[SevenNet-l3i5 (machine-learned potential)] (110)-oriented Sc3Pd2Cu surface (space group P4/mmm), 9.2 Å thin film: surface energy σ = 0.89 J/m2
[r2SCAN] La2PdIn3 (space group Pmm2): spectral extent of optical hyperbolicity = 0.00 eV, interband ε2 averaged over 800–2500 nm = 27
[r2SCAN] InAs(110) covered by α-FeSi2: interface energy E_int = 1.75 J/m2
[WC] Na3AuO (space group Pm-3m): V/N = 18.7 Å³ per atom
[r²SCAN+rVV10] Pb2Bi2Se5 (space group P-3m1): mn* parallel to the (001) plane = 0.15 m0, electron mass parallel to the c-axis = 1.0 m0
[r²SCAN+rVV10] In4AsSe3 (space group I4/mmm): net magnetic moment μ = 0.00 μ_B/atom
[AMSET without the carriers' screening of phonons (r²SCAN's bands fitted to HSE06's, with spin-orbit coupling)] Na2In2Bi2Sb5As (space group Pmn2_1): electron mobility at 600 K (AMSET) = 39 cm² V⁻¹ s⁻¹, n-type Seebeck coefficient S (10¹⁹ cm⁻³, 600 K, AMSET) = -385 uV/K, electron mobility μe at 600 K along the second-highest-mobility axis (AMSET) = 45 cm² V⁻¹ s⁻¹, polar optical phonon scattering rate of electrons in the pure crystal at 600 K = 76.7 per ps, polar optical phonon (POP) fraction of intrinsic electron scattering at 600 K = 83 %, AMSET n-type conductivity at 600 K for n = 10¹⁹ cm⁻³ = 57 S/cm
[r2SCAN] Ca3La3Pd4 (space group Amm2): Re εr at 633 nm wavelength = -3.8, imaginary dielectric function ε2(633 nm) = 15
[r²SCAN+rVV10] C4H14Br4N2Pd (space group P21/c): CBM effective mass = 1.10 m0
[r²SCAN+SOC] (001)-oriented YIrGa surface (space group Pnma), 11.5 Å thin film: surface energy σ = 1.59 J/m2
[r2SCAN] ZrMoSi (space group Pnma), (100) plane strained biaxially by -2%: a = 7.105 Å, unit-cell edge length b = 3.455 Å, unit-cell parameter c = 8.055 Å, theoretical density = 7.232 g cm⁻³, nearest-neighbor distance averaged over all atoms = 2.576 Å, smallest first-neighbour distance of zirconium = 2.743 Å
[r²SCAN+U] NiInGaO4 (space group Imma): hole eff. mass (a direction) = 0.76 m0, b-axis hole mass mh,b = 8.5 m0
[LDA] V6MoFe (space group P4/mmm) (remark: doubtful: it includes the strain energy of another functional's geometry): heat of formation = -0.11 eV per atom
[r²SCAN+U+rVV10] Fe2PdCl8 (space group C2/m): V/N = 26.1 Å³ per atom
[Meep, on r²SCAN] Ta2MnAl3 (space group R-3m): ER of the wire-grid polarizer (WGP) at 248 nm = 30.6 dB, wire-grid transmission for the passed polarisation at 248 nm = 45 %
[r2SCAN] LaRu3B2 (space group P6/mmm): principal EFG component Vzz at the La site = 36.9 ×10²¹ V/m², η of the EFG at La = 0.00, absolute value of eQV_zz/h at the lanthanum nucleus = 184 MHz, highest zero-field quadrupole resonance frequency of the La nuclei = 39.4 MHz, principal EFG component Vzz at the Ru site = 7.69 ×10²¹ V/m², η of the EFG at Ru = 0.77
[r2SCAN] SmRh4B4 (space group P4_2/nmc): volume-normalized absorption cross section of a small nanosphere in water (400–700 nm) = 14 μm²/μm³, volume-normalized absorption cross section of a small nanosphere in water (700–1350 nm) = 5.0 μm²/μm³
[r2SCAN] Rb3DyNb2O8 (space group P-3m1): V/N = 18.7 Å³ per atom
[r²SCAN+rVV10] P2_13 RuSi(110) on Fm-3m Rb2Se(110): work per unit area to separate the interface into two free surfaces = 0.86 J/m2, shortest interfacial contact distance = 2.41 Å, interfacial dipole energy = 3.54 eV
[r2SCAN] chalcopyrite BeSiAs2: energy separation between the two highest valence bands = 0.00 eV
[r²SCAN+U] FeP3O9 (space group P-1): energy above the ground-state hull = 61 meV per atom, theoretical density = 3.07 g cm⁻³; vs experiment: FeP3O9 (amorphous): density 2.8 g/cm³ (melt-quenched glass)
[r2SCAN] Ca2MgPt7P3 (space group I-4m2): absolute value of eQV_zz/h at the magnesium nucleus = 0.475 MHz, highest zero-field quadrupole resonance frequency of the Mg nuclei = 0.142 MHz
[r²SCAN+rVV10] amorphous Zn36Sn30Ga29In5 oxide (remark: a learned potential made the glass): average Born effective charge of Ga = 3.00 e, average Born effective charge of In = 3.26 e, average Born effective charge of O = -2.05 e, average Born effective charge of Sn = 3.96 e, average Born effective charge of Zn = 2.17 e
[r2SCAN] NaCl-type GaN, Co_Ga, with 12.5% cobalt: a = 4.188 Å, ⟨dNN⟩ (dopant site, 6-fold coordination) = 2.068 Å, relative change in mean atomic volume = -2.064 %
[r²SCAN+rVV10] (10-11)-oriented Li2Sn3S4 surface (space group R-3m): surface energy σ = 0.11 J/m2
[r2SCAN] La2Cr2Si2N (space group C2/m): plasma frequency = 1.63 eV, r.m.s. Fermi speed = 3.10 ×10⁵ m/s, ρλ = 57.9 ×10⁻¹⁶ Ω m², lowest Drude plasma frequency = 0.75 eV, maximum plasma frequency = 2.59 eV, product of bulk resistivity and mean free path (ρ0λ) along the optimal axis = 23.0 ×10⁻¹⁶ Ω m²
[r2SCAN] Sr2SnO4 (space group P4_2/ncm), temperature: 300 K: ω at 50% κph accumulation (100 nm grains) = 90 cm-1, ω at 90% κph accumulation (100 nm grains) = 386 cm-1
[HSE06] monoclinic ZrO2, Ti_Zr–V_Zr center (remark: the host may rearrange around Ti_Zr–v_Zr(-2); Ti_Zr–v_Zr can rearrange into a lower defect): net spin magnetic moment ms at defect charge -2 = 0 μ_B
[r2SCAN] Ca4C3S (space group P1): Bader volume averaged over Ca sites = 19.4 Å3, Bader volume averaged over C sites = 16.9 Å3, Bader volume averaged over S sites = 32.7 Å3
[a Pourbaix diagram (r²SCAN, with tabulated energies of ions and oxides)] Al2O3 (space group Cm), pH: 7: ΔG_pbx (pH 7, 1.23 V) = 0.06 eV per atom, atomic fraction lost to dissolution or gas evolution at pH 7 and 1.23 V (excluding O and H) = 0.00 %
[r²SCAN+rVV10] YbB6 (space group Pm-3m): net magnetic moment μ = 0.00 μ_B/atom
[PBEsol] Fe3Al (space group Fm-3m), (111) plane strained biaxially by +1%: density of states N(E) averaged over approximately EF ± 0.2 eV = 0.889 states/eV per atom, mean Fermi speed = 2.423 10⁵ m/s, spin polarization near EF = -42.88 %, maximum local spin moment = 2.333 μ_B, MAE (positive for easy axis) = -0.016 meV per atom, uniaxial magnetocrystalline anisotropy constant Ku (positive for easy axis) = -0.219 MJ/m³; vs experiment: unstrained Fe3Al (Fe3Al-type ordered, Fm-3m): magnetic anisotropy constant -0.019 MJ/m³ (80 K, K1, annealed, ordered); unstrained Fe3Al (Fm-3m): ordered moment 2.14 μB (for Fe, Fe I site)